DFT results

Compound & Space group & Case & lab value & Method & Remark & Result \\
\hline
C$_4$H$_6$DyFO$_6$ & C2/m & (11-1) face, top layer a half layer of H$_4$O$_2$, then H, from the bulk band edges & - & hybrid DFT (HSE06) & 4f levels left out & E$_{vac}$ − E$_{VBM}$ 8.0 eV \\
Ga$_4$Sb$_3$As & I-42m & T = 300 K & GaAs0.25Sb0.75 (alloy, F-43m): thermal conductivity = 0.058 W/(cm K) (ceramic, 300 K, total, hot pressed) & r2SCAN+rVV10 & - & phonon thermal conductivity (κ$_{ph}$) 22 W/(m·K); lattice contribution to thermal conductivity in the isotopically pure limit 22 W/(m·K); lattice thermal conductivity at a crystallite size of 100 nm 8.1 W/(m·K); thermal diffusivity α (lattice only) 15 mm²/s; isochoric heat capacity per unit volume 1.46 MJ/(m³ K); C$_v$-weighted anharmonic phonon linewidth as % of frequency 0.54 \\
RhVO$_4$ (rhodium vanadate) & Cmcm & (110) face, top layer V, then O & - & DFT (r2SCAN) & - & specific surface energy 1.3 J/m^2 \\
Mg$_3$ZnS$_4$ & P-43m & - & - & hybrid DFT (HSE06) & - & computed minimum direct energy gap 4.08 eV; ρ$_{calc}$ 2.51 g cm⁻³; decomposition energy (negative if stable) 25 meV per atom \\
chromium aluminum carbide MAX phase & - & neutral aluminum vacancy (V$_{Al}$) & - & DFT (PBEsol) & - & M$_{tot}$(with vacancy) − M$_{tot}$(pristine) 0.00 Bohr magnetons \\
La$_2$Rh$_3$Ga & R-3m & - & - & DFT (r2SCAN) & - & occupation n_4s per Ga atom 1.1; occupied Ga 4s band centre relative to E$_F$ -7.29 eV; occupation n_4p per Ga atom 2.1; occupied Ga 4p band centre relative to E$_F$ -2.90 eV \\
Cu3TaTe3Se & R3m & at 600 K & - & r2SCAN+rVV10 & - & phononic part of the thermal conductivity for heat flow along the crystallographic a axis 2.3 W/(m·K); lattice thermal conductivity κ$_l$ in the b direction 2.3 W/(m·K); lattice thermal conductivity along the c axis 2.3 W/(m·K) \\
Ni$_2$Se$_3$ & R-3c & - & - & DFT (r2SCAN) & - & V$_{zz}$ at the Ni nucleus 0.45 ×10²¹ V/m²; Ni-site field-gradient asymmetry parameter 0.85; magnitude of the Ni quadrupole coupling constant 1.76 MHz; highest nuclear quadrupole resonance frequency of nickel 0.977 MHz; V$_{zz}$ at the Se nucleus -15.7 ×10²¹ V/m²; Se-site field-gradient asymmetry parameter 0.07 \\
Zn$_3$Se$_2$S & Cc & - & - & DFT (r2SCAN) & - & ρ$_{calc}$ 4.94 g cm⁻³; decomposition energy (negative if stable) 5 meV per atom; E$_{coh}$ per atom 2.95 eV atom⁻¹ \\
chalcopyrite silver indium telluride & - & -2.4% equibiaxial strain in (100) & unstrained AgInTe2 (I-42d): highest zone-centre phonon = 168 cm⁻¹ (far-infrared reflectivity) & DFT (LDA) & without LO-TO splitting & maximum zone-center phonon frequency (no LO-TO splitting) 180 cm⁻¹ \\
TiTa$_5$C$_3$ & C2/m & - & - & DFT (r2SCAN) & - & Ti 3d PDOS at E$_F$ (states/eV/Ti atom) 0.74; Ta 5d PDOS at E$_F$ (states/eV/Ta atom) 0.52; C 2p PDOS at E$_F$ (states/eV/C atom) 0.079 \\
ReCO4N3H6 & P-1 & - & - & hybrid DFT (HSE06) & - & computed E$_{gap}$ 5.0 eV \\